Computed values

According to r²SCAN, IrAl2 (Fm-3m, No. 225) (uniaxial strain ∥ [111]: +1%) has a mean atomic volume of 17 Å³ per atom. At the r²SCAN level, HfIrGe (P-6m2, No. 187) shows a mean atomic volume of 16 Å³ per atom. According to r²SCAN, K3RbMg4Bi4 (I4mm, No. 107) has a mean atomic volume of 34 Å³ per atom. At the vdW-DF3-opt2 level, Li2AuBr (Fm-3m, No. 225) shows a mean atomic volume of 19 Å³ per atom. According to HSE06, MgNa2SnS4 (I-4, No. 82) (remark: doubtful: it relaxed to a cell whose proportions differ from the given one's by over 8%) has a mean atomic volume of 26 Å³ per atom. At the SevenNet-l3i5 (machine-learned potential) level, MgHg2O3 (Pmm2) shows a mean atomic volume of 16 Å³ per atom. At the HSE06 level, LaMn3AlN4 (I4_1/a, No. 88) shows a mean atomic volume of 12 Å³ per atom. At the r²SCAN level, YCuS2 (Pnma, No. 62) shows a mean atomic volume of 21 Å³ per atom. When YCuS2 (Pnma) is measured, the volume is 21.06 Å³/atom (diffraction).